PBE gives Hg2SSe (P3m1) (on the lattice of Cd2SSe) a calculated band gap of 0.0 eV. DD-RSH-CAM predicts that Li2MgO2 (P-3m1) has a calculated band gap of 9.1 eV. revPBE+D3(BJ) gives CdCl2 (R-3m, rhombohedral) (under biaxial strain of +2.4% in the (0001) plane) a calculated band gap of 3.4 eV. As measured, unstrained CdCl2 (R-3m) has a band gap of 6.4 eV (single crystal, near-normal-incidence reflectance). WC predicts that GaSrGeH (P3m1, trigonal) (+1.5% (0001) biaxial strain, out-of-plane dimension fixed) (remark: doubtful: the gap is so narrow that the bands may be crossed or inverted) has a calculated band gap of 0.1 eV. HSE06 predicts that SbF3 (Ama2) has a calculated band gap of 5.8 eV. Experimentally, it has an optical gap of 4.3 eV (UV-vis-NIR absorption edge). rSCAN gives Sc2O3 (R-3c, rhombohedral) (at 15 GPa) a calculated band gap of 4.9 eV. Experiment gives Sc2O3 (cubic, Ia-3) at ambient pressure a band gap of 6.0 eV. HSE06 gives Ag2BaSnS4 (I-42m) a calculated band gap of 1.3 eV. In the lab, Ag2BaSnS4 (orthorhombic, I222) shows a band gap of 1.77 eV (single crystal). r2SCAN predicts that LiHg5 (P-62m) has a calculated band gap of 0.0 eV. r²SCAN+rVV10 gives MgGe2As2S2 (R-3m, rhombohedral) a calculated band gap of 1.2 eV. HSE06 predicts that VAg3Te4 (P-43m, cubic) has a calculated band gap of 1.3 eV. PBE predicts that CoV2B6 (R-3m, rhombohedral) has a calculated band gap of 0.0 eV. HSE06 predicts that rock-salt ZnO has a calculated band gap of 2.7 eV. Experiment gives ZnO (phase not stated) a band gap of 3.2 eV (probably optical gap). HSEsol predicts that Cs2TiCl6 (Fm-3m) has a calculated band gap of 3.6 eV. Measurements on Cs2TiCl6 (Fm-3m) find an optical gap of 2.54 eV (film, optical absorption onset). r2SCAN gives KAsS2 (Cc, monoclinic) a calculated band gap of 2.2 eV. PBE gives Al4Ba (I4/mmm, tetragonal) a calculated band gap of 0.0 eV. r2SCAN predicts that PrVO4 (I41/amd) (remark: 4f levels left out) has a calculated band gap of 3.4 eV. As measured, it has a band gap of 3.06 eV (optical absorption). HSE06@PBE predicts that BaF2 (Fm-3m) (on the lattice of PbF2) has a calculated band gap of 9.4 eV. As measured, unstrained BaF2 (Fm-3m) has a band gap of 10.6 eV. HSE06@PBE predicts that wurtzite CdS (at 1.5 GPa) has a calculated band gap of 2.2 eV. In the lab, CdS (greenockite, P63mc) at ambient pressure shows a band gap of 2.4 eV. GW (G0W0@PBE) predicts that AlGaN2 (Pmn2_1, orthorhombic) has a calculated band gap of 4.1 eV. LDA+SOC predicts that rock-salt SrSe (Fm-3m) has a calculated band gap of 1.7 eV. Measurements on it find a band gap of 3.81 eV (NaCl type, single crystal, 2 K, indirect, X conduction band to Γ valence band). HSE06 gives Ag5SbS4Cl2 (Amm2, orthorhombic) a calculated band gap of 1.7 eV. r2SCAN gives ScGeSbO6 (P312, trigonal) a calculated band gap of 4.3 eV. HSE06 predicts that calcite (CaCO3) has a calculated band gap of 7.1 eV. PBEsol gives AgAl (R-3m) a calculated band gap of 0.0 eV.